Simulation summary

Within HSE06 with spin–orbit coupling, Be5Pt (#216) is found to have an electrical conductivity per relaxation time σ/τ of the undoped material at room temperature of 0.016 ×10¹⁸ per Ω m s, an electrical conductivity per relaxation time σ/τ of the undoped material at 600 K of 1.1 ×10¹⁸ per Ω m s and an electrical conductivity per relaxation time σ/τ of the undoped material at 900 K of 5.3 ×10¹⁸ per Ω m s. An electron trapped by its own lattice distortion in RbZn4B3O9 (#13) was studied in DFT-r2SCAN (remark: no self-trapped carrier was found), where its trapping energy E_trap equals 0.00 eV. Within HSE06 with spin–orbit coupling, holes in AlLaSrS4 (#11) is found to have a maximum PF/τ at room temperature of 10 ×10¹⁰ W/(m K² s), a maximum PF/τ at 600 K of 21 ×10¹⁰ W/(m K² s) and a maximum PF/τ at 900 K of 29 ×10¹⁰ W/(m K² s). Pd17Ba2 (#166) was studied in DFT-r2SCAN, where its unscreened free-electron (Drude) plasma energy equals 2.43 eV, its minimum Drude plasma frequency over polarization directions equals 2.31 eV, its lowest bulk plasmon energy equals 7.67 eV, its localized surface plasmon resonance quality factor −ε1/ε2 at 633 nm equals 0.44, its solar absorptance of an opaque sample equals 37 % and its visible light transmittance of a 10 nm film equals 28 %. Within r2SCAN+rVV10, YScO3(100)/Y2MoO6(010) is found to have a work per unit area to separate the interface into two free surfaces of 2.05 J m-2, a shortest interatomic distance across the interface of 2.02 angstrom and an interface dipole barrier of -0.546 eV. In the lab, RhAs (Pnma) shows a density of 9.72 g/cm³ (cherepanovite, natural mineral with minor Ru, Pt, Ni, calculated from X-ray cell). MnP-type RhAs was studied in DFT-r2SCAN, where its theoretical density equals 9.46 g/cm3, its energy relative to competing phases equals 23 meV atom⁻¹, its atomization energy per atom equals 4.68 eV atom⁻¹ and its N(EF) equals 0.43 per eV per atom. When unstrained ScVO4 (I41/amd) is measured, the optical gap is 3.49 eV (77 K, lowest band of the luminescence excitation spectrum). Within DFT-HSE06, ScVO4 (I41/amd) (on the lattice of DyVO4) is found to have a calculated smallest direct gap of 4.080 eV. Within DFT-r2SCAN, AlZnPS (#160) is found to have an electron effective mass m* of 0.37 m_e. Within r2SCAN with spin–orbit coupling, electrons in Ag2ZnO4 (I41/a) (remark: The undoped crystal's own electrons and holes change the coefficient by 10 μV/K or more up to 10¹⁹ per cm³ at 900 K, and the second set's often at heavier doping and lower temperature too. Those values hang on the gap, and on giving electrons and holes the same relaxation time. r2SCAN usually makes a gap too narrow. HSE06 gives these bands a gap of 2.18 eV) is found to have an absolute Seebeck coefficient S(T = 300 K) at doping level N = 1e+18 cm⁻³ of -720 μV/K, an absolute Seebeck coefficient S(T = 300 K) at doping level N = 1e+19 cm⁻³ of -522 μV/K, an absolute Seebeck coefficient S(T = 300 K) at doping level N = 1e+20 cm⁻³ of -325 μV/K and an absolute Seebeck coefficient S(T = 300 K) at doping level N = 1e+21 cm⁻³ of -142 μV/K. CoP4O11 (#14) was studied in r2SCAN+U, where its calculated smallest valence-to-conduction band separation at the same k-point equals 4.01 eV. Within DFT-r2SCAN, RhMnAs6 (#12) is found to have a highest spin moment in any atom-centred sphere of 2.97 μ_B, an average spin splitting in the highest 1 eV of occupied states of 0.078 eV, a mean spin-splitting energy over the first 1 eV of the unoccupied bands of 0.13 eV, a maximum spin polarisation of the current of 11 % and an energy of the lowest competing magnetic order relative to the lowest altermagnetic order of 64 meV per magnetic atom. Al2SrSiO6 (#15) was studied in DFT-r2SCAN, where its maximum phonon frequency equals 1137 cm⁻¹ and its highest Γ-point LO phonon wavenumber equals 1137 cm⁻¹.